Within DFT-HSE06, Ga2STe3Zn (space group P1) is found to have a calculated Eg^dir of 2.09 eV, a calculated electronic band gap Eg with SOC included of 1.68 eV and a calculated smallest direct gap including spin–orbit coupling (SOC) of 1.87 eV. Within DFT-HSE06, TlAcFe2O6 (space group Imm2) is found to have a calculated Eg^dir of 2.25 eV and a calculated electronic band gap Eg with SOC included of 1.74 eV. Within DFT-HSE06, Cd4Fe6Te13 (space group I-43m) is found to have a calculated Eg^dir of 1.18 eV and a calculated electronic band gap Eg with SOC included of 1.11 eV. Cl3GaHg (space group P2_1) was studied in r2SCAN+rVV10, where its calculated Eg^dir equals 3.11 eV and its calculated electronic band gap Eg with SOC included equals 3.09 eV. BrCl5Cs2Pb2 (space group Amm2) was studied in DFT-HSE06, where its calculated Eg^dir equals 2.88 eV, its calculated electronic band gap Eg with SOC included equals 1.75 eV and its calculated smallest direct gap including spin–orbit coupling (SOC) equals 1.75 eV. KSrCrF6 (space group P-31c) was studied in DFT-HSE06, where its calculated Eg^dir equals 6.02 eV. La2O6ScY (space group P2_1/c) was studied in DFT-HSE06, where its calculated Eg^dir equals 6.15 eV and its calculated electronic band gap Eg with SOC included equals 6.11 eV. sodium tetraiodoaluminate (NaAlI4) (space group Pnma) was studied in DFT-HSE06, where its calculated Eg^dir equals 4.51 eV, its calculated electronic band gap Eg with SOC included equals 4.28 eV and its calculated smallest direct gap including spin–orbit coupling (SOC) equals 4.29 eV. Within DFT-r2SCAN, FLi2N2Nb (space group P-3m1) is found to have a calculated Eg^dir of 1.72 eV. Se5Sr6Te (space group C2/m) was studied in r2SCAN+rVV10, where its calculated Eg^dir equals 2.89 eV and its calculated electronic band gap Eg with SOC included equals 2.28 eV. Bi6O12W (space group R-3) was studied in DFT-HSE06, where its calculated Eg^dir equals 3.67 eV and its calculated electronic band gap Eg with SOC included equals 2.83 eV. BiO8SbSc2 (space group Cmmm) was studied in DFT-HSE06, where its calculated Eg^dir equals 2.15 eV, its calculated electronic band gap Eg with SOC included equals 2.19 eV and its calculated smallest direct gap including spin–orbit coupling (SOC) equals 2.19 eV. Within DFT-HSE06, BaCa2CuF8 (space group P-1) is found to have a calculated Eg^dir of 5.54 eV. Within DFT-HSE06, Ca2IrO5 (space group Pnma) is found to have a calculated Eg^dir of 1.92 eV. F6FrOs (space group R-3m) was studied in DFT-HSE06, where its calculated Eg^dir equals 3.83 eV. Within DFT-HSE06, Ag2HgSSe3Sn (space group Cm) is found to have a calculated Eg^dir of 0.60 eV and a calculated electronic band gap Eg with SOC included of 0.54 eV. In experiments on Ga0.5Al1.5O3 (alloy, R-3c), the band gap is 7.88 eV (film, XPS energy-loss onset). Within DFT-HSE06, ordered Ga0.5Al1.5O3 (space group P-1) is found to have a calculated Eg^dir of 5.95 eV, a density of 4.27 g/cm³ and a formation energy ΔEcp relative to the most competing phases of 11 meV/atom. Within DFT-HSE06, AgLa3S7Si (space group P6_3) is found to have a calculated Eg^dir of 2.93 eV and a calculated electronic band gap Eg with SOC included of 2.77 eV. Within DFT-HSE06, ordered InAs0.5P0.5 (space group Pmn2_1) is found to have a calculated Eg^dir of 0.80 eV, a density of 5.15 g/cm³ and a formation energy ΔEcp relative to the most competing phases of 5 meV/atom. Br2FSm (space group R3m) was studied in DFT-HSE06 (remark: 4f levels left out), where its calculated Eg^dir equals 4.97 eV. Within DFT-HSE06, BiRh2SbTi2 (space group Pm) is found to have a calculated Eg^dir of 1.35 eV, a calculated electronic band gap Eg with SOC included of 1.28 eV and a calculated smallest direct gap including spin–orbit coupling (SOC) of 1.28 eV. AuH6Rb3 (space group I4/mmm) was studied in DFT-HSE06, where its calculated Eg^dir equals 3.21 eV, its calculated electronic band gap Eg with SOC included equals 2.33 eV and its calculated smallest direct gap including spin–orbit coupling (SOC) equals 3.24 eV. Within GW (G₀W₀@r2SCAN), cubic rubidium hexabromostannate is found to have a calculated Eg^dir of 3.51 eV, a Z(VBM) of 0.78, a QP renormalization factor Z_CBM of 0.81, a calculated electronic band gap Eg with SOC included of 3.42 eV and a calculated smallest direct gap including spin–orbit coupling (SOC) of 3.42 eV. Within DFT-HSE06, As3BaRb (space group C2/m) is found to have a calculated Eg^dir of 1.00 eV and a calculated electronic band gap Eg with SOC included of 0.97 eV.